{"formula": "amorphous Ni44Au31P25", "xc": "r²SCAN", "remark": "a learned potential made the glass; the alloy has partly unmixed", "harmonic phonon specific heat at 100 K [J/g·K]": 0.161, "harmonic phonon specific heat at 150 K [J/g·K]": 0.201, "harmonic phonon specific heat at 200 K [J/g·K]": 0.223, "harmonic phonon specific heat at 250 K [J/g·K]": 0.236, "harmonic phonon specific heat at 300 K [J/g·K]": 0.243, "harmonic phonon specific heat at 400 K [J/g·K]": 0.252}
{"formula": "MgCo5(P2O7)4", "sg": "P-1", "xc": "r²SCAN+U", "b-axis hole mass m_h,b [m_0]": 37}
{"formula": "CuCdBr4", "sg": "P21/c", "xc": "r²SCAN+U+rVV10", "mean atoms-in-molecules (AIM) basin volume for Cu [Å3]": 12.2, "mean atoms-in-molecules (AIM) basin volume for Cd [Å3]": 16.9, "mean atoms-in-molecules (AIM) basin volume for Br [Å3]": 32.5}
{"formula": "CsSiTe3", "sg": "Cc", "xc": "r²SCAN+rVV10", "energy above the hull (EAH) [meV per atom]": 0.0, "cohesive energy [eV per atom]": 3.20, "density [g cm⁻³]": 4.74, "heat of formation with spin-orbit effects included [eV per atom]": -0.574, "experiment": "CsSiTe3 (monoclinic): density = 4.74 g/cm³ (calculated from X-ray cell)"}
{"formula": "Mg2Ga2O3", "sg": "P2/m", "xc": "r²SCAN", "density [g cm⁻³]": 4.92, "formation energy ΔE_cp relative to the most competing phases [meV per atom]": 65, "cohesive energy [eV per atom]": 4.67, "N(E_F) [per eV per atom]": 0.06}
{"formula": "FeNiSi2", "sg": "P21", "xc": "r²SCAN", "mean atomic volume [Å^3/atom]": 10.8}
{"formula": "Sr2MnN3", "sg": "Cmce", "xc": "r²SCAN", "K/μ": 1.97, "longitudinal sound velocity v_L [km/s]": 5.77, "transverse wave speed c_T [km/s]": 3.18, "Debye-averaged speed of sound [km/s]": 3.54, "characteristic Debye temperature Θ [K]": 423, "glass limit of κ_lat [W/m·K]": 1.1}
{"formula": "Mg2Be8Se7S3", "sg": "P-4m2", "xc": "HSE", "computed E_g^dir [eV]": 3.50}
{"formula": "Ag2HgGeS4", "sg": "I-4", "xc": "HSE", "remark": "doubtful", "directional harmonic mean hole mass ⟨1/m_h*⟩⁻¹ [m_0]": 0.393}
{"formula": "Sc7SbS5", "sg": "Cmcm", "xc": "r²SCAN", "V_zz(Sb) [×10²¹ V/m²]": -11.0, "(V_xx − V_yy)/V_zz at the Sb site": 0.71, "Sb NQCC (absolute value) [MHz]": 145, "highest-frequency Sb NQR line [MHz]": 40.2}
{"formula": "CsOsO3N", "sg": "Pnma", "xc": "r²SCAN", "modulus of rigidity [GPa]": 4.8, "elastic modulus (E) [GPa]": 13.1, "Poisson's ratio ν": 0.37, "density [g cm⁻³]": 5.16, "bulk modulus (K) [GPa]": 17.5, "universal elastic anisotropy index": 13}
{"formula": "GdNiAl4Ge2", "sg": "R-3m", "xc": "r²SCAN", "V_zz(Gd) [×10²¹ V/m²]": 2.35, "(V_xx − V_yy)/V_zz at the Gd site": 0.00, "Gd NQCC (absolute value) [MHz]": 72.2, "highest-frequency Gd NQR line [MHz]": 36.1, "V_zz(Ni) [×10²¹ V/m²]": -0.92, "(V_xx − V_yy)/V_zz at the Ni site": 0.00}
{"formula": "Mg3InGa4", "sg": "Pmma", "xc": "r²SCAN", "interband contribution to ε_2 at 3 eV": 7.8, "interband contribution to ε_2 at 5 eV": 1.5}
{"formula": "L12 TiZn3", "sg": "Pm-3m", "xc": "PET-OMat-S (machine-learned potential)", "mean atomic volume [Å^3/atom]": 15.1, "experiment": "volume = 15.20 Å³/atom (diffraction)"}
{"formula": "In3AlBi4", "sg": "Pm", "case": "on the lattice of In3AlSb4", "xc": "r²SCAN", "mean nearest-neighbour (NN) spacing [Å]": 2.757, "average distance from the Bi site to its 4 nearest neighbors [Å]": 2.798}
{"formula": "Pt2NiIn", "sg": "I4/mmm", "xc": "PBEsol+DMFT at 600 K with a fixed double counting", "relative DMFT spectral weight of the magnetic ions at the poorer gap edge (taken as 0 for no gap or a gap set by a wide band) [%]": 0.00}